r2SCAN meta-GGA run on Mg2AlTaN4 (Pmn2_1, no. 31) finished: S_vib at 50 K = 4.8 J/(mol K), S_vib at 100 K = 22.4 J/(mol K), S_vib at 200 K = 69.6 J/(mol K), S_vib at 298 K = 116.8 J/(mol K), S_vib at 600 K = 229.6 J/(mol K), S_vib at 1000 K = 324.8 J/(mol K)
r2SCAN meta-GGA run on Y2NiPt4Si3 (P-4m2, no. 115) finished: distance to the convex hull = 59 meV atom⁻¹, cohesive energy (E_coh) = 6.02 eV/atom, electronic DOS g(E_F) = 0.61 per eV per atom, bare electronic specific heat coefficient γ = 14.3 mJ/(mol K²), volumetric mass density = 10.75 g/cm3, formation energy with SOC = -1.047 eV/atom
r2SCAN, harmonic run on powellite (calcium molybdate) (CaMoO4) finished: ratio of the frequencies just above and just below the lowest phonon gap in r2SCAN (1 for a gapless spectrum) = 1.74, ZPVE (r²SCAN) = 70.0 meV atom⁻¹, DFT (r2SCAN) vibrational entropy at T = 298 K = 120.6 J/(mol K); vs experiment: standard entropy 121.7 J/(mol K) (298.15 K, low-temperature heat capacity)
DFT (PBEsol) run on Y3ScS4 (Pm-3m) finished: orientation-averaged linear thermal expansion coefficient α_L(300 K) = 12.09 ×10⁻⁶ K⁻¹, overall Grueneisen parameter (T = 300 K) = 1.942, isobaric heat capacity at 300 K = 188.40 J/(mol K), entropy at 298.15 K = 235.92 J/(mol K)
r2SCAN meta-GGA run on Nb2MoRu (P4/mmm, no. 123) finished: entropy at 298.15 K = 118.08 J/(mol K)
r2SCAN meta-GGA run on Ba2Pd6SiB (R-3m, no. 166) finished: distance to the convex hull = 50 meV atom⁻¹, cohesive energy (E_coh) = 4.54 eV/atom, electronic DOS g(E_F) = 0.54 per eV per atom, bare electronic specific heat coefficient γ = 12.7 mJ/(mol K²), volumetric mass density = 8.28 g/cm3
r2SCAN meta-GGA run on Pt6Cu5Ga (Immm, no. 71) finished: distance to the convex hull = 6 meV atom⁻¹, cohesive energy (E_coh) = 4.99 eV/atom, electronic DOS g(E_F) = 0.41 per eV per atom, bare electronic specific heat coefficient γ = 11.5 mJ/(mol K²), volumetric mass density = 15.84 g/cm3, formation energy with SOC = -0.276 eV/atom
r2SCAN meta-GGA run on hexagonal perovskite Ba5Ta4O15 finished: S_vib at 50 K = 53 J/(mol K), S_vib at 100 K = 175 J/(mol K), S_vib at 200 K = 403 J/(mol K), S_vib at 298 K = 581 J/(mol K), S_vib at 600 K = 950 J/(mol K), S_vib at 1000 K = 1243 J/(mol K)
PBEsol+DMFT run on Zr2TiN3 (Immm) finished: electronic specific-heat coefficient γ = 6.324 mJ/(mol K²)
r2SCAN meta-GGA run on LaAlSi2 (P-3m1, no. 164) finished: distance to the convex hull = 0.0 meV atom⁻¹, cohesive energy (E_coh) = 4.78 eV/atom, electronic DOS g(E_F) = 0.29 per eV per atom, bare electronic specific heat coefficient γ = 2.68 mJ/(mol K²), volumetric mass density = 4.24 g/cm3
r2SCAN meta-GGA run on lanthanum copper oxysulfide (LaCuOS) (P4/nmm, no. 129) finished: heat capacity C_v at 50 K = 29.2 J/(mol K), heat capacity C_v at 100 K = 56.0 J/(mol K), heat capacity C_v at 200 K = 80.8 J/(mol K), heat capacity C_v at 298 K = 89.6 J/(mol K), heat capacity C_v at 600 K = 96.8 J/(mol K), heat capacity C_v at 1000 K = 98.8 J/(mol K)
r2SCAN, harmonic, at constant volume run on BaMg11Al (C2/m, no. 12) finished: constant-volume heat capacity at 298 K (r2SCAN, harmonic approximation) = 304 J/(mol K)